- USnPt (F-43m, 12 atoms per cell): unit-cell volume (measured) 288.9 Å³